Calculated properties

AuIn₃Sn₂S₈ [R3m] by HSE06 hybrid DFT → theoretical lowest direct bandgap 1.11 eV, theoretical band gap with SOC 0.09 eV, theoretical smallest direct gap including spin–orbit coupling (SOC) 1.10 eV
CuRhSnSe₄ [Imma], evaluated at temperature T = 600 K by r2SCAN meta-GGA → Λ_median of heat-carrying phonons 43 nm, median speed of heat-carrying phonons 2.2 km s⁻¹, median relaxation time of heat-carrying phonons 17 ps
praseodymium oxytelluride (Pr₂O₂Te) [I4/mmm] by r2SCAN shifted to the HSE06 gap → n∞ 2.48, electronic dielectric constant 6.13, n(589 nm) 2.65, double refraction at long wavelengths 0.188, Δn(589 nm) 0.272, photon energy at which the direct absorption coefficient reaches 1 μm⁻¹ 2.96 eV
rutile iridium oxide (110) deposited on cubic TmMg(110) by r2SCAN+rVV10 → separation work 5.96 J m-2, minimum distance across the interface d_min 1.96 Å, ΔΦ (IrO₂ relative to TmMg) 2.16 eV
ZrRu₆Al₅ [Immm] by r2SCAN meta-GGA → L* value 67, a* 2, CIELAB yellow-blue coordinate b* -3, CIE 1976 a,b chroma 4
MgPd₄In [Cmmm] by r2SCAN meta-GGA → L* value 80, a* 3, CIELAB yellow-blue coordinate b* 8, CIE 1976 a,b chroma 8
SrZnIn₂Sn [I4mm] by DFT (PBEsol) → density of states N(E) averaged over approximately EF ± 0.4 eV 0.302 states/eV per atom
CaHgGa₂Cl₈ [R3̄] by HSE06 hybrid DFT → theoretical electronic band gap 3.37 eV
orthorhombic phosphorus pentoxide (100) deposited on cubic germanium(110) by r2SCAN+rVV10 → separation work 0.232 J m-2, minimum distance across the interface d_min 2.59 Å, potential step due to the interface dipole 0.00508 eV
LuY₃O₆ [C2], O self-interstitial (Oᵢ) by r2SCAN with HSE06 band edges → no-phonon line energy for electron trapping by the defect in charge state 0 3.48 eV
Sr₄Nb₃MoO₁₂ [Im3̄m] by HSE06 hybrid DFT → theoretical electronic band gap 0.00 eV
CrFe₂Ni₆ [Fmmm] by r2SCAN meta-GGA → average Bader charge of Cr 0.76 e, average Bader charge of Fe 0.29 e, average Bader charge of Ni -0.22 e
Rb₃PrTb₂S₆ [C2/m] by r2SCAN+rVV10 shifted to the HSE06 gap → n(589 nm, E ⊥ ab) 2.18, nb(589 nm) 2.30, refractive index na at 589 nm 2.30
Ta₄Nb₄MnFe [Cmmm], uniaxial strain ε = +0.8% along [010] by DFT (PBEsol) → volume per atom 16.1 Å³ per atom
C₁₄H₁₀ClN₃Pd [C2/c] by r2SCAN+rVV10 shifted to the HSE06 gap → n∞ 2.05, electronic dielectric constant 4.19, n(589 nm) 2.23, double refraction at long wavelengths 0.734, Δn(589 nm) 1.030, photon energy at which the direct absorption coefficient reaches 1 μm⁻¹ 2.68 eV
SrMnO3 [Pm-3m] by harmonic phonons (r2SCAN, with PBEsol+U's Born charges) → lowest optical phonon frequency ω_opt(Γ) in r2SCAN (< 0 if imaginary) 176 1/cm, highest optical phonon frequency at the Gamma point calculated with r2SCAN without LO/TO splitting 503 1/cm, r2SCAN frequency of the softest cell-doubling mode (imaginary shown as negative) 63 1/cm, softest unstable phonon frequency calculated with the r2SCAN functional (negative, or 0 if there is none) 0 1/cm, upper limit of the r2SCAN phonon spectrum 800 1/cm, average phonon frequency (r2SCAN) 329 1/cm [measured: highest zone-centre phonon 508 cm⁻¹ (polycrystal, 95.8% dense, 80 K, Raman)]